[r²SCAN] hexagonal Sc2InN (P6_3/mmc), neutral vacancy on the indium sublattice: M_tot(with vacancy) − M_tot(pristine) = 1.21 Bohr magnetons
[revTPSS] PbAlO(BO3) (Pnma): calculated E_gap = 2.90 eV
[HSE06] rhombohedral thallium bismuth selenide (R-3m): calculated direct band gap = 0.50 eV
[a hybrid's calculation of manganese's light (HSE06 ΔSCF on r2SCAN+U's structure, scaled to measurement)] BaCa2MgSi2O8 (P-3): emission energy Eem of Mn²⁺ = 1.892 eV
[HSE06] monoclinic Sr6AsP2N (P2_1/c): calculated direct band gap = 1.46 eV, calculated band gap in the presence of spin-orbit coupling = 1.41 eV
[r²SCAN] Bi12SnO20 (I23), (310) surface, ending in Bi (out of Bi2O4) over half a plane of O, O, 2 O, half a plane of O, BiO4 (out of Bi2O4) and Bi2O: surface energy γ = 0.55 J/m²
[PET-OMat-S (machine-learned potential)] orthorhombic NiCuAl (Cmcm): bulk modulus B = 150 GPa
[r2SCAN+rVV10] hexagonal YB (P6_3/mmc) (remark: the magnetic order is undecided): maximum local magnetic moment = 0.02 Bohr magnetons, saturation magnetization = 0.02 T, magnitude of the spin polarisation of the Fermi-level density of states = 9 %
[r²SCAN] orthorhombic HfPtCu(210) surface (Pnma): work function φ = 4.45 eV
[PET-OMAD-S (machine-learned potential)] CsTlCu2Br4 (I222): highest Gamma-point phonon wavenumber of the calculated cell = 307.4 1/cm
[PBEsol] tetragonal Hf3FeIr2 (P4/mmm), +2.4% biaxial strain in the (001) plane, other dimensions held: spin polarisation near the Fermi level = 28.65 %, highest spin moment of any atom = 0.975 Bohr magnetons, strain energy = 24.60 meV atom⁻¹, average in-plane normal stress (+ tensile, − compressive) = 9.870 GPa
[r2SCAN+U] cubic nickel oxide (Fm-3m): magnetic moment per atom = 0.00 Bohr magnetons per atom
[r2SCAN with HSE06's shift] a-Ge38Sb6Te29Se27 (remark: a learned potential made the glass; this method failed a lab check: Tauc gap, between like materials): calculated Tauc-plot optical bandgap = 0.639 eV
[r2SCAN+rVV10 shifted to the HSE06 gap] monoclinic La2IBr5 (Pm): static index of refraction (electronic only) = 2.07, ε∞ = 4.30, n at 589 nm = 2.14, Δn(λ → ∞) = 0.060, birefringence at 589 nm = 0.068, Abbe number Vd = 23
[r²SCAN] tetragonal SrMoNiP2 (I-4m2): shear modulus G = 42.6 GPa, Young's modulus of elasticity = 110 GPa, Poisson's ratio ν = 0.29, density ρ = 5.44 g/cm³, bulk modulus (K) = 82.8 GPa, universal anisotropy = 1.3
[r2SCAN+U] KNi(SeO4)2 (P-1): bulk modulus B = 34 GPa
[r2SCAN + SOC] trigonal RbGa(SeO4)2 (P-3): VB spin splitting = 0.00 meV, valence-band linear Rashba/Dresselhaus spin-splitting coefficient = 0.00 eV Å, spin-orbit-induced spin splitting in the conduction band = 0.00 meV, SOC-induced spin-splitting parameter α (conduction band) = 0.00 eV Å
[r²SCAN] tetragonal Ce2MgSi2 (P4/mbm): number of electrons in occupied 5d states per Ce atom = 2.4, barycentre of the filled part of the Ce 5d band referenced to the Fermi energy = -1.94 eV, number of electrons in occupied 4f states per Ce atom = 1.1, barycentre of the filled part of the Ce 4f band referenced to the Fermi energy = -0.33 eV, number of electrons in occupied 3p states per Si atom = 3.0, barycentre of the filled part of the Si 3p band referenced to the Fermi energy = -2.25 eV
[r2SCAN+U and HSE06] triclinic Ti5O9 (P1): max. polar LO freq. = 815 1/cm
[HSE06] Y(OH)2Cl (P21/m): calculated direct band gap = 6.20 eV, calculated band gap in the presence of spin-orbit coupling = 6.19 eV
[r²SCAN] tetragonal Sc2CrInC (P4/mmm): real permittivity ε′ at 633 nm = 8.4, imaginary permittivity ε″ at 633 nm = 14
[r²SCAN] orthorhombic Y3CSb (Cmcm): ⟨q_Bader⟩(Y) = 1.52 e, ⟨q_Bader⟩(C) = -2.41 e, ⟨q_Bader⟩(Sb) = -2.05 e
[HSE06] triclinic MnGa2SeS3 (P1): ε∞ = 5.36, RI = 2.32, double refraction = 0.029, reflectance in the transparent region below the gap = 0.157, optical polarizability = 22.5 Å³ per formula unit
[r²SCAN] BGO (bismuth germanate), self-trapped hole polaron: polaron stabilization energy = 0.36 eV, energy level above the valence band maximum = 0.96 eV, energy cost of the lattice distortion = 0.60 eV